Simulation summary

compound; space group; case; functional; remark; result; measured
ZnIn2Se3S; P1; at 300 K; r²SCAN+rVV10; -; "phonon thermal conductivity 5.3 W m⁻¹ K⁻¹; lattice thermal conductivity κl in the absence of isotopic disorder 5.4 W m⁻¹ K⁻¹; lattice contribution to the thermal conductivity with 100 nm grains 2.9 W m⁻¹ K⁻¹; lattice heat diffusivity 3.6 mm²/s; isochoric heat capacity per unit volume 1.50 MJ/(m³ K); specific-heat-weighted anharmonic phonon linewidth in percent of frequency 1.2"; -
ordered Cd0.8Hg0.2S0.8Se0.2; Imm2; (010) surface plane, 8.3 Å film; DFT (PBEsol); -; surface formation energy 0.36 J/m^2; -
LaAsS; Pnma; (100) surface plane; r²SCAN+rVV10; -; surface formation energy 0.86 J/m^2; -
Ba3PbO5; P-43m; -; DFT (PBEsol); doubtful: the cell is unstable against strain in DFT; "elastic constant C11 78.00 GPa; elastic constant C12 63.32 GPa; elastic constant C44 -10.01 GPa"; -
AuCrSnSe3; Cmcm; -; HSE06 hybrid DFT; -; calculated Eg 0.00 eV; -
In2GeS; I-42d; -; r2SCAN meta-GGA; -; "volumetric mass density 4.99 g cm⁻³; cohesive energy 3.25 eV/atom"; -
Li2AgVSe4; I-4; -; r²SCAN shifted to the HSE06 gap; -; "refractive index for 589 nm light polarised normal to the c axis 3.96; refractive index for 589 nm light polarised parallel to the c-axis 4.42"; -
K2ZnSn; Cmcm; -; r²SCAN+SOC; -; "spin-splitting energy ΔE (VB) 0.00 meV; k-linear spin-splitting coefficient of the valence band 0.00 eV Å; spin-splitting energy ΔE (CB) 0.00 meV; k-linear conduction-band spin-splitting coefficient 0.00 eV Å"; -
BaLa2O4; Pnma; interstitial O; r²SCAN with HSE06 band edges; further charges may be stable; "(0/2-) charge transition level above the VBM 2.06 eV; (0/2-) charge transition level below the CBM 2.49 eV"; -
Y2TiFeSi2; P-4m2; -; r2SCAN meta-GGA; -; bulk modulus B 92 GPa; -
Ta2Mo; I4/mmm; neutral vacancy on the molybdenum sublattice (V_Mo), 27-atom cell, Ta-rich; DFT (PBEsol); -; formation energy 2.64 eV; -
SrPd2Al2; I4/mmm; -; r2SCAN meta-GGA; -; resistivity–mean free path product along the worst axis 28.7 ×10⁻¹⁶ Ω m²; -
YScPd6; P4/mmm; -; r2SCAN meta-GGA; -; ΔEf -0.87 eV/atom; -
21R-SiC; -; -; HSE06 hybrid DFT; -; "calculated minimum vertical gap between the valence and conduction bands 3.95 eV; calculated band gap including spin-orbit coupling 2.73 eV"; "band gap 2.86 eV (21R, exciton energy gap, at 4.2 or 6 K); SiC (3C, F-43m): smallest direct gap 6.0 eV (298 K)"
tetragonal CHN; I4mm; at 0.5 GPa; HSE06+D3; -; calculated Eg 8.22 eV; -
La2MgMoO6; P-1; -; r²SCAN+U; -; calculated minimum vertical gap between the valence and conduction bands 1.57 eV; -
cubic SrTiO3(110)/orthorhombic InGaN2(100) [wurtzite (11-20)] interface; -; -; r²SCAN+rVV10 with HSE06 band edges; -; "valence-band offset (SrTiO3 minus InGaN2) -1.64 eV; conduction-band offset (SrTiO3 minus InGaN2) 0.10 eV"; -
Ag2PdO2; Immm; -; r2SCAN meta-GGA; -; mean atomic volume 13.6 Å^3/atom; volume 13.56 Å³/atom (diffraction)
AgCuIn2S4; I-4; -; r²SCAN+SOC; The undoped crystal's own electrons and holes change the coefficient by 10 μV/K or more up to 10¹⁹ per cm³ at 600 K and up to 10¹⁹ at 900 K, and the second set's often at heavier doping and lower temperature too. Those values, of which some even have their sign reversed, hang on the gap, and on giving electrons and holes the same relaxation time. r2SCAN usually makes a gap too narrow. HSE06 gives these bands a gap of 1.26 eV; "Sa (undoped, 300 K) -612 μV K⁻¹; Sa (undoped, 600 K) -292 μV K⁻¹; Sa (undoped, 900 K) -194 μV K⁻¹; Seebeck coefficient along c at zero doping and T = 300 K -560 μV K⁻¹; Seebeck coefficient along c at zero doping and T = 600 K -281 μV K⁻¹; Seebeck coefficient along c at zero doping and T = 900 K -187 μV K⁻¹"; -
SrMgSi2; Pnma; -; r2SCAN meta-GGA; -; electronic DOS at the Fermi energy 0.29 per eV per atom; -
CrNiRhIr; Pmm2; -; r²SCAN+SOC; -; spin magnetisation 0.14 T; -
ordered Ba0.5Ca0.5TiO3; P4/mmm; (102) surface plane; r2SCAN meta-GGA; -; surface formation energy 1.14 J/m^2; -
In0.5Ga0.5As on InP(001) with F incorporated interstitially at the interface; -; 1.43×10¹⁴ per cm²; r2SCAN meta-GGA; -; "relative energy of an interstitial in the bulk of InP (main interface site as zero) 0.18 eV; energy difference, interfacial interstitial minus principal interface site 0.00 eV; relative energy of an interstitial in the bulk of In0.5Ga0.5As (main interface site as zero) 0.22 eV"; -
melt-quenched amorphous (ZnO)0.598(In2O3)0.149(SnO2)0.172(SiO2)0.08; -; -; r2SCAN meta-GGA; a learned potential made the glass; static dielectric constant 13.643; -
Pr4Ga2O9; P21/c; nitrogen at the oxygen position (N_O), site 4e at 0.07 0.75 0.89, in the growth that favours it most; r²SCAN with HSE06 band edges; -; "defect formation energy at the valence band maximum (q = +3) -1.87 eV; defect formation energy at the valence band maximum (q = 0) 2.62 eV; defect formation energy at the valence band maximum (q = -1) 4.72 eV"; -
Li5NiSi2O8; C2; -; r²SCAN+U shifted to the HSE06 gap; -; "index of refraction at 36° to the a-axis for a wavelength of 589 nm 1.76; refractive index n for 589 nm light polarised at 35° to the c axis 1.89; nb(589 nm) 1.94"; -
LaMnIn5; P4/mmm; -0.5% biaxial strain in the (100) plane; DFT (PBEsol); -; total magnetic moment per atom 0.38 μB/atom; -
Mg2Hg4S4TeSe; Cm; -; DFT (PBEsol); -; ΔEf -0.50 eV/atom; -
Zr2CoSi2; C2/m; -3% uniaxial strain along [100], other dimensions held; PET-OMat-S (machine-learned potential); -; "elastic strain energy 12.83 meV atom⁻¹; σ (uniaxial, tension positive) -8.837 GPa"; -
cubic RbCdF3; -; (110) surface plane, terminated by half a layer of F, with RbCdF beneath, from the bulk band edges; HSE06 hybrid DFT; -; CBM depth below vacuum 3.22 eV; -
melt-quenched amorphous In20Ge24Te56 (at.%); -; -; r²SCAN+rVV10; a learned potential made the glass; specific mass 5.72 g cm⁻³; -
brannerite-type ZnV2O6; -; oxygen self-interstitial (O_i); r²SCAN with HSE06 band edges; -; "E_ZPL (electron capture, initial charge +1) 2.44 eV; lattice relaxation energy for electron capture by the +1 charge state 1.12 eV; average vibrational quantum for electron capture by a centre of charge +1 81 meV; lower limit of the Huang-Rhys parameter for electron capture at q = +1 13.8; classical ΔEb for nonradiative electron capture at charge +1 0.39 eV; photoluminescence peak energy for radiative recombination of a conduction-band electron with the defect in charge state +1 1.32 eV"; -